Simulation summary

Compound; Space group; Method; Volume [Å³ per atom]; expt.
Pd; Fm-3m; r2SCAN; 14.9; volume = 14.75 Å³/atom (diffraction)
Pb₃(PF₆)F₅; No. 38; r2SCAN+rVV10; 14.2; -